{"formula": "Mo2LaSrO8", "sg": "I-4", "xc": "r²SCAN+U shifted to the HSE06 gap", "static index of refraction (electronic only)": 2.16, "high-frequency dielectric constant": 4.65, "589 nm refractive index": 2.07, "birefringence Δn at long wavelengths": 0.063, "birefringence Δn at 589 nm": 0.168, "direct absorption edge (α = 1 μm⁻¹) [eV]": 1.57}
{"formula": "MgS", "sg": "R3m", "case": "electrons", "xc": "r²SCAN + spin-orbit coupling", "absolute Seebeck coefficient S(T = 900 K) at doping level N = 1e+18 cm⁻³ [μV/K]": -476, "absolute Seebeck coefficient S(T = 900 K) at doping level N = 1e+19 cm⁻³ [μV/K]": -281, "absolute Seebeck coefficient S(T = 900 K) at doping level N = 1e+20 cm⁻³ [μV/K]": -114}
{"formula": "PuTiF6", "sg": "P-1", "xc": "r²SCAN+U", "volume [Å³/atom]": 16.1}
{"formula": "2H-WS2", "sg": "P6_3/mmc", "xc": "r²SCAN+rVV10 and r²SCAN", "mean LO phonon frequency ωLO [meV]": 47}
{"formula": "CsCl-type RuSi", "sg": "Pm-3m", "case": "Ag substituting for Ru, 1 in 16", "xc": "optB88-vdW", "density of electronic states g(E) within roughly 0.4 eV on either side of the Fermi level [states/eV per atom]": 0.286}
{"formula": "AuCa2P", "sg": "R-3m", "xc": "r²SCAN+rVV10 shifted to the HSE06 gap", "theoretical absorption edge offset above Eg [eV]": 0.47, "direct absorption edge (α = 10 μm⁻¹) [eV]": 1.79, "direct absorption coefficient at 589 nm [per μm]": 18, "ideal solar conversion efficiency of a 0.5 micron thick PV cell without phonon-assisted absorption [%]": 11.2}
{"formula": "SrSc2S4", "sg": "I422", "xc": "r2SCAN", "average electron effective mass [mₑ]": 0.86}
{"formula": "InPd2", "sg": "Pnma", "xc": "r2SCAN", "G [GPa]": 38.3, "Young's modulus E [GPa]": 106, "Poisson's ratio σ": 0.38, "density ρ [g/cm³]": 11, "modulus of hydrostatic compression [GPa]": 146, "universal anisotropy": 1.3}
{"formula": "Cd4CoPo5", "sg": "I-4", "xc": "r²SCAN+rVV10", "theoretical bandgap [eV]": 0.45}
{"formula": "rock-salt SrSe", "sg": "Fm-3m", "case": "structure from r2SCAN with the rVV10 vdW correction", "xc": "PBE0", "theoretical minimum direct band gap [eV]": 4.40, "experimental value": "smallest direct gap = 4.47 eV (NaCl structure, 2 K, at X)"}
{"formula": "Pt9Mn2Cr", "sg": "P4/mmm", "xc": "r2SCAN", "remark": "metallic, and in good metals electrons carry most of the heat", "B/G": 2.53, "P-wave velocity VP [km/s]": 4.46, "speed of sound (transverse waves) [km/s]": 2.27, "average sound velocity [km/s]": 2.54, "Debye temperature θD [K]": 307, "κph,min [W/mK]": 0.83}
{"formula": "TaCoTe2", "sg": "P3m1", "xc": "HSE06 + spin-orbit coupling", "undoped a-axis Seebeck coefficient at 600 K [μV/K]": -10, "undoped a-axis Seebeck coefficient at 900 K [μV/K]": 35, "undoped thermopower at 600 K with ∇T along c [μV/K]": 377, "undoped thermopower at 900 K with ∇T along c [μV/K]": 282}
{"formula": "C6H8AgN3O2", "sg": "P21", "xc": "r²SCAN+rVV10 shifted to the HSE06 gap", "refractive index nb at 589 nm": 1.65, "n(589 nm) at 13° from c": 1.84, "refractive index n at 27° from [100] (λ = 589 nm)": 1.85}
{"formula": "Sc2Ge2S7", "sg": "C2/m", "xc": "HSEsol", "theoretical direct band gap [eV]": 1.914}
{"formula": "SrSi2", "sg": "P-3m1", "xc": "r2SCAN", "single-crystal elastic constant C33 [GPa]": 85.25, "single-crystal elastic constant C44 [GPa]": 47.35, "Voigt-Reuss-Hill Poisson ratio ν_VRH": 0.217, "longitudinal wave speed cL in a polycrystal [km/s]": 5.919, "polycrystalline transverse sound velocity [km/s]": 3.559, "Debye temperature (elastic) [K]": 409.4, "experimental value": "SrSi2 (P4332): Debye temperature = 380 K (polycrystal, from elastic constants, quoted from Hashimoto et al.)"}
{"formula": "Fe6CoPtNi4", "sg": "Cm", "case": "neutral Fe vacancy (site 6 of 6), 36-atom cell", "xc": "r2SCAN", "density of electronic states g(E) within roughly 0.4 eV on either side of the Fermi level [states/eV per atom]": 0.709, "spin polarization near the Fermi level [%]": -61.75, "net spin magnetisation per cell [μ_B]": 64.15, "max. atomic spin moment ms [μ_B]": 3.135}
{"formula": "beta1-ZnNi", "sg": "P4/mmm", "xc": "r2SCAN", "free-carrier plasma frequency [eV]": 6.48, "√⟨v_F²⟩ [×10⁵ m/s]": 8.27, "ρλ [×10⁻¹⁶ Ω m²]": 9.80, "plasma frequency along the direction where it is lowest [eV]": 5.52, "maximum plasma energy ħω_p [eV]": 8.07, "ρλ along the most favorable axis [×10⁻¹⁶ Ω m²]": 6.31}
{"formula": "ZrPbO4", "sg": "I4_1md", "xc": "r²SCAN + spin-orbit coupling", "intrinsic Seebeck coefficient at 900 K [μV/K]": -604}
{"formula": "CuNa2Se2", "sg": "Cmc2_1", "xc": "HSE06", "theoretical bandgap [eV]": 0.00}
{"formula": "YGeNO2", "sg": "Imma", "xc": "TASK", "average electron effective mass [mₑ]": 0.69}
{"formula": "Ga3BP4", "sg": "P-4m2", "case": "Cd dopant on a Ga site (site 2 of 2), 1/12 substitution", "xc": "RS-DDH", "theoretical largest energy gap near the Fermi level [eV]": 0.648, "theoretical E_LUMO − E_HOMO [eV]": 0.000}
{"formula": "ErNaO2", "sg": "C2/c", "case": "missing Na atom, reduced coordinates (0, 0.06, 0.25), position 4e", "xc": "r²SCAN with HSE06 band edges", "remark": "further charges may be stable", "emission linewidth at 300 K for electron capture by the 0 charge state [eV]": 0.62}
{"formula": "Hf4AlC2P", "sg": "P-6m2", "xc": "r2SCAN", "5d orbital population per Hf atom (occupied states)": 2.9, "3p orbital population per Al atom (occupied states)": 2.3, "aluminum 3p band centre (filled states only, Fermi level at zero) [eV]": -2.11, "2p orbital population per C atom (occupied states)": 3.3, "carbon 2p band centre (filled states only, Fermi level at zero) [eV]": -3.34, "3p orbital population per P atom (occupied states)": 3.8}
{"formula": "Eu2GeO4(CO3)", "sg": "P-1", "xc": "r2SCAN", "m*h (22° off [110]) [mₑ]": 3.3, "m*h (23° off [1−10]) [mₑ]": 11, "valence-band hole effective mass at an angle of 12° to c [mₑ]": 24}